Within r2SCAN+D4, SiI2ClF5 (P1) is found to have a ΔE vs. competing phases of 114 meV/atom.
PbFCl-type lead fluoroiodide was studied in r2SCAN+rVV10, where its density ρ equals 7.43 g/cm^3, its ΔE vs. competing phases equals -15 meV/atom and its cohesive energy per atom equals 3.50 eV/atom.
Within MACE-MPA-0+D3(BJ) (machine-learned potential), AlB2N3 (I-4m2) (+1.6% biaxial strain parallel to (001)) is found to have a volume of 7.4 A^3/atom.
A two-dimensional structure of Bi3Se4 (R-3m) (2L) was studied in PBE+D3(BJ) (remark: doubtful), where its energy of cleavage equals 0.40 J m-2.
CaCdPb (P-62m) was studied in PBE, where its density ρ equals 6.93 g/cm^3, its ΔE vs. competing phases equals -21 meV/atom, its cohesive energy per atom equals 2.26 eV/atom and its electronic density of states at the Fermi level N(EF) equals 0.23 per eV per atom.
K2AgFeI6 (P21/c) was studied in r2SCAN+rVV10, where its density ρ equals 4.84 g/cm^3, its ΔE vs. competing phases equals 43 meV/atom and its cohesive energy per atom equals 2.69 eV/atom.
ceria (CeO2) (uniaxial [111] strain of +2%) was studied in PBEsol (remark: doubtful), where its CBM effective mass equals 3.35 m_0.
Ge3Si (P-4m2) (uniaxial [001] strain of +1.5%) was studied in SevenNet-l3i5 (machine-learned potential), where its volume equals 22.9 A^3/atom.
half-Heusler HfPtGe (F-43m) (+0.8% uniaxial strain along [001]) was studied in PBEsol (remark: doubtful), where its CBM effective mass equals 1.00 m_0.
Sc2HfO4S (P63/mmc) was studied in PBE, where its shear modulus μ equals 76 GPa and its Young's modulus equals 197 GPa.
Within r2SCAN, Sr2Mn2OSe2F2 (I4/mmm) is found to have a magnetic moment per atom of 0.00 μB per atom.
Within r2SCAN+rVV10, MnP2O7 (P21) is found to have a density ρ of 3.25 g/cm^3, a ΔE vs. competing phases of 11 meV/atom and a cohesive energy per atom of 5.30 eV/atom.
BeSiP2 (Pna21) was studied in r2SCAN, where its magnetic moment per atom equals 0.00 μB per atom.
SrTcN3 (C2/c) was studied in r2SCAN, where its ΔHf equals -0.54 eV/atom.
Measurements on LuF3 (orthorhombic, Pnma) find a density of 8.3 g/cm³ (298 K). Within PBE, lutetium fluoride (LuF3) (R-3) is found to have a density ρ of 4.56 g/cm^3, a ΔE vs. competing phases of 139 meV/atom and a cohesive energy per atom of 5.80 eV/atom.
As measured, TiC (Fm-3m) at ambient pressure has a volume of 10.13 Å³/atom (diffraction). Within MEAM (force field), B1 titanium carbide (P = 3 GPa) is found to have a volume of 10.7 A^3/atom.
Within HSE06, CdAuF7 (P-1) is found to have a calculated min. direct gap of 3.61 eV.
Within PBE, D022 vanadium trialuminide (uniaxial [110] strain of -0.8%) is found to have an average Fermi velocity of 2.162 10⁵ m/s, a strain energy per atom of 0.851 meV/atom and an axial stress under uniaxial loading (tensile positive) of -2.370 GPa.
Within PET-OMAD-S (machine-learned potential), hexagonal close-packed magnesium (-3% biaxial strain parallel to (0001)) is found to have a strain energy per atom of 10.98 meV/atom and an average in-plane stress (tensile positive) of -2.816 GPa.
GaInP2 (P-4m2) was studied in PBEsol, where its hole effective mass mh* harmonically averaged over directions equals 0.165 m_0.
Cs2AgYBr6 (Fm-3m) was studied in HSE06, where its calculated VBM–CBM gap equals 4.58 eV.
Within r2SCAN, CeMo3Ru3B5 (P-6) is found to have a ΔHf of -0.21 eV/atom.
NaCu2S2 (C2/m) was studied in r2SCAN+rVV10, where its calculated VBM–CBM gap equals 0.00 eV.
SrAlSi (P-6m2) was studied in r2SCAN+rVV10, where its density ρ equals 3.20 g/cm^3, its ΔE vs. competing phases equals -40 meV/atom, its cohesive energy per atom equals 3.98 eV/atom and its electronic density of states at the Fermi level N(EF) equals 0.38 per eV per atom.